Simulation summary

Task: estimate the GGA-PBEsol result for FeCo3Ga4 (space group Im-3m).
Answer: elastic shear modulus 103 GPa and Young's modulus 265 GPa

Task: estimate the r2SCAN + SOC result for Te (tellurium) (space group R$\bar{3}$) (remark: The undoped crystal's own electrons and holes change the coefficient by 10 μV/K or more up to 10¹⁸ per cm³ at 600 K and up to 10²⁰ at 900 K, and the second set's often at heavier doping and lower temperature too. Those values hang on the gap, and on giving electrons and holes the same relaxation time. r2SCAN usually makes a gap too narrow. HSE06 gives these bands a gap of 0.77 eV).
Answer: σ/τ (undoped, 300 K) 0.00017 ×10¹⁸ per Ω m s, σ/τ (undoped, 600 K) 0.13 ×10¹⁸ per Ω m s and σ/τ (undoped, 900 K) 1.5 ×10¹⁸ per Ω m s

Q: What does r2SCAN + SOC give for holes in tetragonal bismuth(III) oxyiodide?
A: The thermoelectric power (TEP) at 900 K with doping of 1e+18 per cubic centimetre is 808 μV/K, the thermoelectric power (TEP) at 900 K with doping of 1e+19 per cubic centimetre is 613 μV/K, the thermoelectric power (TEP) at 900 K with doping of 1e+20 per cubic centimetre is 415 μV/K and the thermoelectric power (TEP) at 900 K with doping of 1e+21 per cubic centimetre is 220 μV/K.

Q: What does r2SCAN+rVV10 give for amorphous Ta$_2$O$_5$–TiO$_2$–Nb$_2$O$_5$–SiO$_2$ (39 mol% Ta$_2$O$_5$, 41.2 mol% TiO$_2$, 8.1 mol% Nb$_2$O$_5$, 11.8 mol% SiO$_2$) (remark: a learned potential made the glass)?
A: The mass density (ρ) is 6.028 g/cm3, the Young's modulus is 92.676 GPa, the average cation coordination number is 5.472, the mean bond distance is 1.932 Å and the formation energy per atom is -3.059 eV atom⁻¹.

Q: What does r2SCAN meta-GGA give for V2Ni2Pd (space group P4/mbm)?
A: The mean V Bader volume is 9.8 Å3, the mean Ni Bader volume is 12.9 Å3 and the mean Pd Bader volume is 17.3 Å3.

Task: estimate the r2SCAN+rVV10 and r2SCAN result for TaAg$_3$Te$_2$Se$_2$ (space group Cmm2) (remark: signs depend on the cell's orientation).
Answer: e15 coefficient -0.08 C/m², e24 coefficient 0.09 C/m², e31 coefficient -0.04 C/m², e32 coefficient 0.09 C/m² and e33 coefficient 0.04 C/m²

Task: estimate the r2SCAN meta-GGA result for Cu3NbTeSe3 (space group R3m) (at 600 K).
Answer: upper cut-off frequency enclosing 50% of the integrated spectral thermal conductivity κ(ω) 34 cm-1 and upper cut-off frequency enclosing 90% of the integrated spectral thermal conductivity κ(ω) 68 cm-1

Q: What does r2SCAN+rVV10 give for Ba2Au2BiSb (space group P-6m2)?
A: The interband contribution to ε$_2$ at 0.5 eV is 7.9, the interband contribution to ε$_2$ at 0.75 eV is 10, the interband contribution to ε$_2$ at 1 eV is 10, the interband contribution to ε$_2$ at 1.25 eV is 8.3, the interband contribution to ε$_2$ at 1.5 eV is 9.0 and the interband contribution to ε$_2$ at 2 eV is 25.

Task: estimate the r2SCAN+rVV10 result for SnK$_6$Br$_8$ (space group R$\bar{3}$).
Answer: hull distance 32 meV atom⁻¹, cohesive energy 3.11 eV atom⁻¹, calculated density 3.20 g/cm3 and DFT+SOC formation energy -1.720 eV atom⁻¹

Q: What does r2SCAN meta-GGA give for Cu2CdSiS4 (space group Pmn21)?
A: The mean atomic volume is 19 Å3/atom.
Measurements on Cu2CdSiS4 (Pmn21) find a volume of 19.24 Å³/atom (diffraction).

Q: What does HSE06 hybrid DFT give for the point defect Ca$_{Nd}$ in Ni$_2$NdP$_2$ (space group I4/mmm) (1 in 5)?
A: The DOS within ~0.4 eV of E$_F$ is 0.265 states/eV per atom, the spin polarisation in the vicinity of the Fermi level is 0.57 %, the net spin magnetic moment per cell is 11.82 Bohr magnetons and the highest spin moment of any atom is 3.004 Bohr magnetons.

Task: estimate the r2SCAN meta-GGA result for CoNa6Se4 (space group P63mc).
Answer: Na root mean square displacement (1D RMSD) at 0 K 0.075 Å, Co root mean square displacement (1D RMSD) at 0 K 0.048 Å and Se root mean square displacement (1D RMSD) at 0 K 0.049 Å

Task: estimate the HSE06 hybrid DFT result for PuPbTl$_2$Cl$_8$ (space group P2/m).
Answer: calculated E$_g$^dir 1.53 eV

Q: What does r2SCAN meta-GGA give for TaGaO$_3$ (space group R3m)?
A: The heat of formation is -2.3 eV atom⁻¹.

Task: estimate the r2SCAN meta-GGA result for NpMg$_3$O$_6$ (space group R$\bar{3}$).
Answer: absolute value of the spin moment μ$_S$ at the Np site (SOC included) 0.94 Bohr magnetons

Q: What does r2SCAN meta-GGA give for FeTa2Se4 (space group C2/m)?
A: The mean atomic volume is 20 Å3/atom.

Q: What does r2SCAN shifted to the HSE06 gap give for Ca3C3Se (space group Cmmm)?
A: The real part of the refractive index for E ∥ a at 589 nm is 2.28, the refractive index for 589 nm light polarised parallel to the b-axis is 3.22 and the refractive index n$_c$ at 589 nm is 2.29.

Q: What does r2SCAN+rVV10 give for Sn$_2$TeSe(01$\bar{1}$5) surface (space group R3m) (half a plane of SnTe termination above Se)?
A: The WF is 4.7 eV.

Q: What does r2SCAN+rVV10 with HSE06 band edges give for a RuSi (110) (P2$_1$3)/Ar (110) (Fm$\bar{3}$m) junction?
A: The hole barrier from RuSi into Ar is 5.52 eV and the electron barrier from Ar into RuSi is -4.20 eV.

Task: estimate the r2SCAN meta-GGA result for Mg2NiIn3 (space group Cmcm).
Answer: Ni 3d electron count per atom (filled states) 9.0, normalized first moment of the occupied Ni 3d projected density of states about E$_F$ -1.79 eV, In 5s electron count per atom (filled states) 1.3, normalized first moment of the occupied In 5s projected density of states about E$_F$ -5.34 eV, In 5p electron count per atom (filled states) 2.4 and normalized first moment of the occupied In 5p projected density of states about E$_F$ -2.88 eV

Task: estimate the r2SCAN meta-GGA result for orthorhombic dibarium silicate (at 300 K).
Answer: phonon frequency below which 50% of the heat is carried for a grain size of 100 nm 54 cm-1 and phonon frequency below which 90% of the heat is carried for a grain size of 100 nm 255 cm-1

Task: estimate the r2SCAN meta-GGA result for NiCo$_2$Mo$_3$Si$_3$ (space group P3m1) (+2% uniaxial strain along [1-100]).
Answer: cell parameter a 3.841 Å, unit-cell edge length c 10.15 Å, calculated density 7.141 g/cm3, avg. NN distance r$_{NN}$ 2.341 Å, shortest Si nearest-neighbour distance 2.257 Å and longest center-to-vertex distance in the Si coordination polyhedron 2.870 Å

Q: What does r2SCAN meta-GGA give for K$_3$NS$_2$O$_6$·H$_2$O (space group P$\bar{1}$)?
A: The E(VB) − E(VB−1) is 0.01 eV.

Task: estimate the r2SCAN meta-GGA result for SnZnAg$_2$Cl$_6$ (space group R3).
Answer: E(VB) − E(VB−1) 0.25 eV

Task: estimate the DD-RSH-CAM result for the point defect K$_{Ba}$ in Ba$_3$V$_2$O$_{18}$P$_4$ (space group P$\bar{1}$) (site 2i at 0.42 0.79 0.41) (remark: further charges may be stable).
Answer: ε(0/-1) − E$_v$ 1.99 eV and E$_c$ − ε(0/-1) 3.32 eV

Task: estimate the r2SCAN meta-GGA result for PtV$_5$(11$\bar{2}$) surface (space group C2/m).
Answer: WF 4.6 eV

Q: What does r2SCAN meta-GGA give for Li2CdSiS4 (space group Pmn21) (remark: signs depend on the cell's orientation)?
A: The linear electrooptic coefficient r33 (electronic only) is -1.46 pm/V, the linear electrooptic coefficient r51 (electronic only) is 0.75 pm/V, the linear electrooptic coefficient r23 (electronic only) is 0.70 pm/V, the linear electrooptic coefficient r13 (electronic only) is 0.73 pm/V and the linear electrooptic coefficient r42 (electronic only) is 0.64 pm/V.

Task: estimate the r2SCAN meta-GGA result for FeCo7 (space group Cmmm).
Answer: position of the reflectivity dip 420 nm and reflectivity at the dip 54 %

Task: estimate the r2SCAN meta-GGA result for Sn$_2$Pt$_2$VY (space group Pmn2$_1$).
Answer: average Bader charge of Y 1.73 e, average Bader charge of V 1.28 e, average Bader charge of Pt -1.74 e and average Bader charge of Sn 0.23 e

Q: What does r2SCAN meta-GGA give for Rh$_5$FeSc$_2$B$_2$ (space group P4/mbm) (remark: metallic, and in good metals electrons carry most of the heat)?
A: The Wiedemann–Franz estimate of the electron thermal conductivity in PBEsol at 300 K is 19 W/mK, the K/G is 2.07, the longitudinal sound velocity v$_L$ is 6.37 km/s, the sound velocity v$_T$ (shear mode) is 3.45 km/s, the mean sound velocity v$_m$ is 3.85 km/s, the Debye temp. is 487 K and the κ$_L$,min is 1.3 W/mK.

Q: What does r2SCAN meta-GGA give for SrAu5Al2 (space group Immm)?
A: The N(E$_F$) is 0.33 per eV per atom.

Q: What does HSE06 + SOC give for holes in monazite lanthanum(III) phosphate?
A: The thermoelectric power (TEP) at 300 K with doping of 1e+18 per cubic centimetre is 650 μV/K, the thermoelectric power (TEP) at 300 K with doping of 1e+19 per cubic centimetre is 453 μV/K, the thermoelectric power (TEP) at 300 K with doping of 1e+20 per cubic centimetre is 264 μV/K and the thermoelectric power (TEP) at 300 K with doping of 1e+21 per cubic centimetre is 119 μV/K.